Simulation summary

We ran SCAN+rVV10 on MgLa3O [Pm-3m] and found that its heat of formation is -1.4 eV/atom.
When TmAgSe2 [P-3m1] is calculated with DFT (r2SCAN), the heat of formation is -1.4 eV/atom.
When SrPd2Si2 [P4/nmm] is calculated with DFT (r2SCAN), the heat of formation is -0.7 eV/atom.
When a randomly mixed alloy of InGaSe (In fraction 0.5) [P-6m2] is calculated with r²SCAN+rVV10, the heat of formation is -0.7 eV/atom.
We ran DFT (PBEsol) on Cu4In3Sn2Sb [P3m1] and found that its heat of formation is 0.0 eV/atom.
Experimentally, As2O5 (P212121) has a formation enthalpy of -919.9 kJ/mol (298 K, Kubaschewski thermochemical tables). We ran B3LYP on orthorhombic diarsenic pentoxide and found that its heat of formation is -1.1 eV/atom.
When W4CoP [P4/mcc] is calculated with PET-OMat-S (machine-learned potential), the heat of formation is 0.0 eV/atom.
Experimentally, W10O29 (P2/m) has a formation enthalpy of -16200 kJ/mol for W20O58 (monoclinic). We ran DFT (r2SCAN) on W10O29 [P2/m] and found that its heat of formation is -2.3 eV/atom.